DFT results

According to r²SCAN, Zr2Pt3Si4 (space group Cmce) has a mean ε2 over 800–2500 nm (interband only, no Drude term) of 29.
At the a learned potential level, amorphous Mg0.55Si0.36Ti0.09O1.45 shows a dens. of 2.814 g cm⁻³, an atomic density (N) of 81.423 atoms/nm³ and a coordination number averaged over all cations of 4.596.
According to r2SCAN+U+rVV10, KNa2TiCl6 (space group P1) has a Curie-Weiss temperature θCW of 0.62 K.
At the r²SCAN level, calcium pyroniobate (space group #12) shows a minimum Nb–O interatomic distance of 1.83 Å and a minimum Ca–O interatomic distance of 2.28 Å.
According to r²SCAN, Zr3Ni2RhAl3 (space group P-62m) has a compression modulus of 151 GPa.
According to r2SCAN+SOC, holes in Ca2NbO3N (space group Cmc21) (remark: The holes are so heavy that they may hop rather than move in bands, which the calculation assumes) has a S at carrier concentration 1e+18 cm⁻³ and T = 300 K of 780 uV/K, a S at carrier concentration 1e+19 cm⁻³ and T = 300 K of 581 uV/K, a S at carrier concentration 1e+20 cm⁻³ and T = 300 K of 385 uV/K and a S at carrier concentration 1e+21 cm⁻³ and T = 300 K of 204 uV/K.
According to r²SCAN, Mg2BN2Cl (space group Pbca) (at 300 K) has a frequency ω at which the normalized cumulative κL of 100 nm grains reaches 50% of 66 1/cm and a frequency ω at which the normalized cumulative κL of 100 nm grains reaches 90% of 327 1/cm.
According to HSE06, Mo4 Ta1 Ti1 W2 (space group #123) has a D(E) averaged from about 0.2 eV below to about 0.2 eV above EF of 0.483 states/eV per atom.
According to r2SCAN+U, Cu1 Ni1 O7 P2 (space group #5) (at 300 kelvin) has a lattice thermal conductivity along the b axis of 1.7 W/mK and a lattice part of the thermal conductivity along c of 1.6 W/mK.
According to r2SCAN+rVV10 shifted to the HSE06 gap, At2 Ra1 (space group #225) has a static index of refraction (electronic only) of 2.03, a clamped-ion dielectric permittivity ε(∞) of 4.14, an index of refraction at 589 nm of 2.12, an Abbe value of 17, a direct-transition absorption onset at α = 1 × 10⁴ cm⁻¹ of 3.76 eV and a theoretical excess of the optical onset over the energy gap of 0.34 eV.
According to evGW0@r2SCAN, Au1 C2 N3 (space group #63) has a theoretical lowest direct band-gap energy E_dir of 3.620 eV.
At the HSE06 level, the Na1 S2 Zr1 (11-20) surface (space group #166) (thickness t = 9.1 Å) shows a theoretical E_gap of 0.00 eV.
At the LDA level, the monoclinic cesium tin chloride (001) surface (thickness t = 7.7 Å) shows a valence band maximum below the vacuum level of 6.07 eV. In the lab, CsSnCl3 (Pm-3m) shows a surface ionisation energy of 6.44 eV (film, UPS aligned with DFT DOS).
At the r2SCAN+rVV10 level, the cubic LaPb3(111)/hexagonal K3Sb(0001) interface (remark: this method failed a lab check: work of separation) shows a work per unit area to separate the interface into two free surfaces of 0.429 J/m2.
According to r2SCAN+rVV10, Cr1 Te5 (space group #10) has an absolute value of the spin moment μS at the Cr site (SOC included) of 3.08 Bohr magnetons and an absolute value of the spin moment μS at the Te site (SOC included) of 0.11 Bohr magnetons.
At the PBEsol level, Cr5Ge3C (space group P63/mcm) shows a D(E) averaged from about 0.4 eV below to about 0.4 eV above EF of 0.960 states/eV per atom, a degree of spin polarisation around EF of -0.17 % and a largest local spin magnetic moment μ_spin of 0.783 Bohr magnetons.
At the r2SCAN+SOC level, hole transport in palladium dioxide (space group #58) (remark: The undoped crystal's own electrons and holes change the coefficient by 10 μV/K or more up to 10²⁰ per cm³ at 600 K and up to 10²¹ at 900 K, and the second set's often at heavier doping and lower temperature too. Those values, of which some even have their sign reversed, hang on the gap, and on giving electrons and holes the same relaxation time. r2SCAN usually makes a gap too narrow. HSE06 gives these bands a gap of 1.41 eV) shows a S at carrier concentration 1e+18 cm⁻³ and T = 600 K of -16 uV/K, a S at carrier concentration 1e+19 cm⁻³ and T = 600 K of 187 uV/K, a S at carrier concentration 1e+20 cm⁻³ and T = 600 K of 421 uV/K and a S at carrier concentration 1e+21 cm⁻³ and T = 600 K of 259 uV/K.
At the r²SCAN level, CsMgAlF6 (space group Imma) shows an average Bader volume of Cs of 35.1 Å^3, an average Bader volume of Mg of 4.4 Å^3, an average Bader volume of Al of 3.0 Å^3 and an average Bader volume of F of 14.1 Å^3.
At the r²SCAN level, RbAlTiO4 (space group Pna21) shows a magnitude of the Al quadrupole coupling constant of 1.48 MHz, a highest nuclear quadrupole resonance frequency of aluminum of 0.410 MHz, a Vzz(Ti) of 0.96 ×10²¹ V/m², an EFG asymmetry parameter η at the Ti site of 0.78, a magnitude of the Ti quadrupole coupling constant of 5.74 MHz and a highest nuclear quadrupole resonance frequency of titanium of 1.15 MHz.
According to HSE12s+SOC, the Mo1 Si2 Ta3 (110) surface (space group #42) (thickness t = 6.5 Å) has a theoretical E_gap of 0.00 eV.
At the r²SCAN level, Ba1 Cs1 O4 Pa1 (space group #107) shows an average QTAIM charge of Cs of 0.81 e, an average QTAIM charge of Ba of 1.60 e, an average QTAIM charge of Pa of 2.88 e and an average QTAIM charge of O of -1.32 e.
At the r²SCAN level, C1 Ca1 Sn1 Y2 (space group #123) shows a mean ε2 over 800–2500 nm (interband only, no Drude term) of 13.
According to HSE06, H3 Ni1 O7 S1 Tb1 (space group #62) (remark: 4f moments left out) has a largest unsigned sphere-projected magnetic moment among nickel sites of 1.72 Bohr magnetons.
According to r2SCAN+rVV10 shifted to the HSE06 gap, C20H6F12O12S4 (space group #2) has a 589 nm refractive index along an indicatrix axis inclined at 45° to a of 1.56, a refractive index at 39° from [001] at a wavelength of 589 nm of 1.89 and a refractive index at 589 nm for light polarized at 43° to b of 2.21.
According to r²SCAN, YAg6Al6 (space group Immm) has an imaginary part of the interband dielectric function at 0.5 eV of 72, an imaginary part of the interband dielectric function at 0.75 eV of 34, an imaginary part of the interband dielectric function at 1 eV of 28, an imaginary part of the interband dielectric function at 1.25 eV of 28, an imaginary part of the interband dielectric function at 1.5 eV of 25 and an imaginary part of the interband dielectric function at 2 eV of 25.
At the HSE06 level, a neutral Ga vacancy in MgZn6Ga2 (space group Immm) (27-atom cell, from the pure elements) (remark: doubtful: it includes the strain energy of another functional's geometry) shows a formation enthalpy of -0.12 eV.
According to PBEsol, the Pb4 S5 Sn1 (11-20) surface (space group #166) (thickness t = 8.3 Å) has a nearest-neighbor distance averaged over all atoms of 2.697 Å, a film thickness t from the outermost nuclear positions of 6.424 Å and a smallest interatomic separation of 2.596 Å.
According to r²SCAN, Fe8 Ga1 (space group #139) has a crystallographic density Dx of 7.96 g cm⁻³, a decomposition energy ΔEd (compound minus competing phases) of 18 meV atom⁻¹, a cohesion energy of 4.50 eV per atom and a density of states at the Fermi level of 0.54 per eV per atom.
At the r2SCAN+rVV10 level, Ba6 I3 Sb1 Se2 (space group #12) shows a ρλ figure of merit along the worst transport axis of 39.0 ×10⁻¹⁶ Ω m².
According to r²SCAN, B6 Zr5 (space group #65) has a d ln μ/d ln V of the magnetic moment μ of 0.08 and a bulk modulus −V(∂P/∂V) of 185 GPa.
At the r²SCAN level, BaIrIn4 (space group Pmma) shows a CIE 1976 lightness of 81, an a* (CIELAB colour) of 0.00, a CIELAB b* of 4 and a chroma C* of 4.
At the r²SCAN level, As2 S3 Si1 Y6 (space group #12) shows an imaginary part of the interband dielectric function at 0.5 eV of 3.5, an imaginary part of the interband dielectric function at 0.75 eV of 1.4, an imaginary part of the interband dielectric function at 1 eV of 1.6, an imaginary part of the interband dielectric function at 1.25 eV of 2.2, an imaginary part of the interband dielectric function at 1.5 eV of 3.4 and an imaginary part of the interband dielectric function at 2 eV of 5.8.